r2SCAN+rVV10 run on KNbB2O6 (P1) finished: calculated band-gap energy = 3.6 eV
r2SCAN meta-GGA run on Mg2Cs3F7 (I4/mmm) finished: average volume per atom = 17 Å³ per atom
r2SCAN meta-GGA run on Cs2HgF4 (I4/mmm) (remark: without LO-TO splitting) finished: ω_max(Γ) = 342 cm⁻¹
PW91 run on MgCNi3 (Pm-3m), under biaxial strain of -2.4% in the (001) plane finished: average volume per atom = 11 Å³ per atom
r2SCAN+rVV10 run on Zr2N2S (P-3m1) finished: average volume per atom = 14 Å³ per atom; vs measured: volume 14.43 Å³/atom (diffraction)
r2SCAN+D4 run on carbon tetrachloride (I-43m) finished: net magnetization = 0.0 μB/atom
r2SCAN meta-GGA run on CaAuAl (Pnma) finished: α_sol (flat surface) = 37 %, plasmonic FOM (−Re ε/Im ε) at 555 nm = 0.30, 555 nm reflectivity = 52 %, visible light transmittance of a film 10 nm thick = 31 %, variation of reflectance R with polarisation at 555 nm = 21 points
r2SCAN meta-GGA run on MoVMg2O6 (P21/c) finished: net magnetization = 0.0 μB/atom
PET-OMat-S (machine-learned potential) run on Al2YScN4 (R3m) finished: bulk modulus B = 195 GPa
r2SCAN meta-GGA run on PdNa18O8 (P-31m) finished: average volume per atom = 15 Å³ per atom
vdW-DF3-opt2 run on RbCsO (R-3m) finished: mass density = 4.38 g/cm3, energy above the convex hull of competing phases = 13 meV atom⁻¹
revPBE run on RbN2 (I4/mmm) (remark: doubtful: it includes the strain energy of another functional's geometry) finished: enthalpy of formation = 0.0 eV atom⁻¹
r2SCANh run on LuAgO2 (P63/mmc) finished: calculated direct band gap = 3.67 eV, mass density = 8.39 g/cm3
r2SCAN+rVV10 run on SbAsBr5F3 (P1) finished: enthalpy of formation = -1.1 eV atom⁻¹
DFT (PBEsol) run on cubic BAs (F-43m), -0.8% biaxial strain in the (111) plane finished: calculated E_g^dir = 3.136 eV; vs measured: unstrained BAs (F-43m): smallest direct gap 4.12 eV (298 K, ellipsometry)
DFT (PBE) run on Cu2CsF6 (I41/amd) finished: maximum local magnetic moment = 0.76 μ_B, magnetization = 0.00 T, magnitude of the spin polarisation P at the Fermi energy = 0.0 %
DFT (PBE) run on CuCa2Si3 (Pmma) finished: average volume per atom = 20 Å³ per atom
r2SCAN+rVV10 run on BiSr2I (R-3m) finished: mass density = 5.27 g/cm3, energy above the convex hull of competing phases = 14 meV atom⁻¹, E_coh = 3.44 eV atom⁻¹
DFT (PBEsol) run on B2AsSb (P-4m2) finished: softest optical mode frequency at q = 0 (negative if unstable) = 153.4 cm⁻¹, directionally averaged lattice thermal conductivity κ_L at 300 K = 291.4 W m-1 K-1, κ_L (⊥ c, 300 K) = 337.1 W m-1 K-1, c-axis lattice thermal conductivity at 300 K = 200.1 W m-1 K-1, κ_l,avg (300 K, no isotope scattering) = 381.1 W m-1 K-1
PBE+D3(BJ) run on ZnHgS2 (R3m), (0001) in-plane biaxial strain of +3%, no out-of-plane cell relaxation finished: elastic strain energy = 15.09 meV atom⁻¹, direction-averaged in-plane stress σ_ip (positive for tension) = 3.665 GPa
DFT (PBEsol) run on AlHf3N2 (P63/mmc) finished: ξ_clean = 977 nm, λ × mean-squared phonon energy = 524 meV², clean-limit London penetration depth = 81 nm, logarithmic average phonon frequency ω_log = 24.4 meV
r2SCAN meta-GGA run on Ca3Mg3Sb4 (R3m) finished: net magnetization = 0.0 μB/atom
r2SCAN+U run on CrYSbO6 (P312) finished: average volume per atom = 12 Å³ per atom
r2SCAN meta-GGA run on Al2W4VTa (P-4m2) finished: average volume per atom = 15 Å³ per atom